Computed values

We ran SevenNet-l3i5 (machine-learned potential) on magnesium palladium oxide (MgPdO3) [P6322, no. 182] and found that its lowest zone-center optical phonon frequency (negative if imaginary) is 150.1 cm-1.
When silver iron fluoride (Ag2FeF6) [P42/mnm, no. 136] is calculated with HSE06 hybrid DFT, the theoretical single-spin-channel band gap is 4.13 eV.
We ran r2SCAN meta-GGA on ScTi2V [P4/mmm] and found that its average Bader charge of Sc is 1.09 e, its average Bader charge of Ti is -0.06 e and its average Bader charge of V is -0.96 e.
When rock-salt magnesium selenide [Fm-3m, no. 225] is calculated with HSE06 hybrid DFT, the theoretical band gap is 2.65 eV. Measurements on MgSe (zincblende, F-43m) find a band gap of 4.0 eV.
We ran r²SCAN+rVV10 on cubic LAO [Pm-3m, no. 221] and found that its volume is 10.8 A^3/atom. Experiment gives it a volume of 11.08 Å³/atom (diffraction).
When C34H26 [P-1, no. 2] is calculated with r²SCAN+rVV10, the ΔE(VB1–VB2) is 0.96 eV.
When CaTaSbO6 [P-31c, no. 163] is calculated with r2SCAN meta-GGA, the conduction-band effective mass parallel to the ab plane is 0.61 m0 and the effective electron mass in the c direction is 15 m0.
When Ba3Sr3S2Se4 [C2, no. 5] is calculated with r2SCAN meta-GGA, the static ε_r is 11.9.
We ran HSE06 hybrid DFT on Cl migration by the interstitial mechanism in GeO2 [P42/mnm] (rutile, charge -1) (remark: In r2SCAN a form with the displaced host atom further from the guest, or the host further rearranged, lies up to 0.3 eV below the lowest compact form) and found that its migration barrier along [0 0 1] is 0.23 eV.
We ran r2SCAN meta-GGA on the Pd-Cu-Zn compound PdCu4Zn4 [I4/mmm, no. 139] and found that its average Bader charge of Pd is -0.61 e, its average Bader charge of Cu is -0.08 e and its average Bader charge of Zn is 0.24 e.
We ran r²SCAN+rVV10 on Al7Sn2GeSiSb7 [P3m1, no. 156] and found that its formation energy from the elements is -0.14 eV per atom.
When Al3GaC2O2 [Fmm2] is calculated with HISS, the theoretical band gap is 2.53 eV.
We ran anisotropic Eliashberg theory in PBEsol on 211 MAX phase chromium aluminum carbide and found that its critical temperature within the anisotropic Migdal–Eliashberg formalism is 0.0 K.
When cubic CdO2 [Pa-3] (-1.2% biaxial strain in the (110) plane) is calculated with vdW-DF-C09, the total energy per atom referenced to zero strain is 1.682 meV atom⁻¹ and the direction-averaged in-plane stress σ_ip (positive for tension) is -1.743 GPa.
When the Er-Mn compound ErMn2 [P63/mmc, no. 194] is calculated with r2SCAN meta-GGA, the product of resistivity and electron mean free path along the least favourable axis is 55.1 ×10⁻¹⁶ Ω m².
We ran DFT-LDA on cubic RbBH4 [F-43m] and found that its theoretical band gap is 5.46 eV.